{"formula": "La₂SiO₅(100) (P2₁/c)/SrCl₂(110) (Fm3̄m)", "xc": "r²SCAN+rVV10", "W_sep [J m⁻²]": 0.71, "shortest interatomic distance across the interface [Å]": 2.47, "interface dipole potential step ΔV [eV]": -0.67}
{"formula": "α-iron sesquioxide", "sg": "R3̄c, No. 167", "xc": "vdW-DF-cx", "density of electronic states g(E) within roughly 0.2 eV on either side of the Fermi level [states/eV per atom]": 1.268, "spin polarisation in the vicinity of the Fermi level [%]": -18.81, "max. atomic spin moment m_s [μB]": 3.287, "lab value": "ordered moment 4.6 μB (for Fe)"}
{"formula": "cubic Ag₃InTiTe₄", "sg": "P4̄3m, No. 215", "xc": "r²SCAN+rVV10", "CBM effective mass [m_0]": 1.90}
{"formula": "tetragonal CdZnO₂", "sg": "P4̄m2, No. 115", "case": "300 K", "xc": "DFT-r2SCAN", "lattice thermal conductivity [W/(m K)]": 16, "lattice contribution to thermal conductivity in the isotopically pure limit [W/(m K)]": 17, "polycrystalline lattice thermal conductivity (100 nm grain size) [W/(m K)]": 10, "thermal diffusivity α (lattice only) [mm²/s]": 6.6, "C_V/V [MJ/(m³ K)]": 2.48, "anharmonic phonon linewidth as a percentage of phonon frequency (weighted by heat capacity)": 1.1}
{"formula": "orthorhombic MgHgSnS₄", "sg": "Imma, No. 74", "xc": "r²SCAN shifted to the HSE06 gap", "refractive index for 589 nm light polarised parallel to the a-axis": 2.74, "refractive index at 589 nm for light polarized along b": 2.90, "real part of the refractive index for E ∥ c at 589 nm": 2.86}
{"formula": "CrTeBr", "sg": "P3m1", "xc": "r²SCAN+rVV10", "principal component of the electric field gradient at the bromine site [×10²¹ V/m²]": -1.14, "quadrupole asymmetry parameter for bromine": 0.00, "Br NQCC (absolute value) [MHz]": 8.49, "highest ν_NQR(Br) [MHz]": 4.25}
{"formula": "tetragonal Y₂CoRuSi₂", "sg": "P4̄m2, No. 115", "xc": "DFT-r2SCAN", "wavelength of the dip in reflectivity [nm]": 580, "dip reflectance [%]": 44}
{"formula": "trigonal Cs₃RbMg₂Cl₈", "sg": "P3̄m1, No. 164", "xc": "r²SCAN+rVV10", "principal component of the electric field gradient at the rubidium site [×10²¹ V/m²]": -4.59, "quadrupole asymmetry parameter for rubidium": 0.00, "Rb NQCC (absolute value) [MHz]": 14.8, "highest ν_NQR(Rb) [MHz]": 7.42, "principal component of the electric field gradient at the magnesium site [×10²¹ V/m²]": -1.16, "quadrupole asymmetry parameter for magnesium": 0.00}
{"formula": "CaMn2Si4O12", "sg": "P1", "xc": "r²SCAN+U", "effective electron mass along a direction 3° from [010] [m_0]": 5.6}
{"formula": "monoclinic Pb₂WO₅", "sg": "C2/m, No. 12", "xc": "r²SCAN+U", "ΔH_f [eV atom⁻¹]": -1.84}
{"formula": "hexagonal Y₃AuIn₅", "sg": "P6̄2m, No. 189", "xc": "DFT-r2SCAN", "density of electronic states g(E) within roughly 0.2 eV on either side of the Fermi level [states/eV per atom]": 0.437, "Voigt–Reuss–Hill shear modulus [GPa]": 34.93, "Hill-averaged Young's modulus [GPa]": 89.85, "single-crystal elastic constant C11 [GPa]": 104.1, "single-crystal elastic constant C12 [GPa]": 58.15, "single-crystal elastic constant C13 [GPa]": 46.56}
{"formula": "monoclinic Cs₂SnTeSe₂", "sg": "C2/m, No. 12", "case": "(010) surface plane", "xc": "DFT-r2SCAN", "specific surface energy [J m⁻²]": 0.13}
{"formula": "tetragonal Cs₄GaI₅", "sg": "I4, No. 79", "xc": "DFT-r2SCAN", "remark": "doubtful", "CBM effective mass [m_0]": 0.77}
{"formula": "BaCd2Pd", "sg": "Cmcm", "case": "on the lattice of BaMg2Pd", "xc": "DFT-PBEsol", "remark": "doubtful: the k-mesh, or the interpolation on it, may be too coarse", "density of electronic states g(E) within roughly 0.2 eV on either side of the Fermi level [states/eV per atom]": 0.480}
{"formula": "tetragonal AgZn₂MnSe₄", "sg": "I4̄2m, No. 121", "xc": "DFT-HSE06", "calculated band gap in one spin channel [eV]": 2.91}
{"formula": "GaAlP2", "sg": "I-42d", "xc": "DFT-r2SCAN", "remark": "signs depend on the cell's orientation", "electronic EO coefficient r41^el [pm/V]": -1.60, "electronic EO coefficient r63^el [pm/V]": -1.60}
{"formula": "tetragonal Ta₃Mo₄Cr", "sg": "P4/mmm, No. 123", "xc": "DFT-r2SCAN", "400–700 nm absorption cross section per volume of a sphere in water in the small-particle limit [μm²/μm³]": 12, "700–1350 nm absorption cross section per volume of a sphere in water in the small-particle limit [μm²/μm³]": 3.9}
{"formula": "YBi(PO4)2", "sg": "I-4m2", "xc": "DFT-r2SCAN", "remark": "signs depend on the cell's orientation", "second harmonic generation (SHG) coefficient d31 [pm/V]": -0.24}
{"formula": "SrErInBr6", "sg": "P-31c", "xc": "r²SCAN+rVV10", "remark": "4f levels left out", "energy above the ground-state hull [meV atom⁻¹]": 39, "calculated density [g/cm^3]": 4.29}
{"formula": "AlₓGa₁₋ₓN (x = 0.625)/AlₓGa₁₋ₓN (x = 0.875) interface on a (0001) GaN substrate", "xc": "HSE06+SOC", "remark": "this method failed a lab check: barrier for holes", "barrier height for holes going from Al₀.₆₂₅Ga₀.₃₇₅N to Al₀.₈₇₅Ga₀.₁₂₅N [eV]": 0.125}
{"formula": "orthorhombic cesium hydroxide (CsOH)", "sg": "Pnma, No. 62", "case": "substitutional sulfur impurity at the oxygen site (SO)", "xc": "DFT-HSE06", "(2+/0) transition level above the valence band [eV]": 1.48, "(2+/0) transition level below the conduction band [eV]": 3.95}
{"formula": "Ti2SnSi3C6", "sg": "P1", "xc": "DFT-HSE06", "remark": "doubtful: this method may have relaxed the cell to another structure than the given one", "calculated electronic band gap [eV]": 0.70}
{"formula": "monoclinic Rb₄HIBr₂", "sg": "P2/m, No. 10", "xc": "DFT-PBEsol", "remark": "without LO-TO splitting", "top zone-centre optical mode [cm-1]": 374}
{"formula": "BaPt6Sb4", "sg": "I-42m", "xc": "DFT-r2SCAN", "free-carrier plasma energy without interband screening [eV]": 3.37, "smallest principal Drude plasma energy ħω_p [eV]": 3.16, "lowest bulk plasmon energy [eV]": 12.94, "solar absorptance at zero transmittance [%]": 43, "luminous transmittance T_lum for a 10 nm thin film [%]": 27, "width of the hyperbolic frequency range [eV]": 0.00}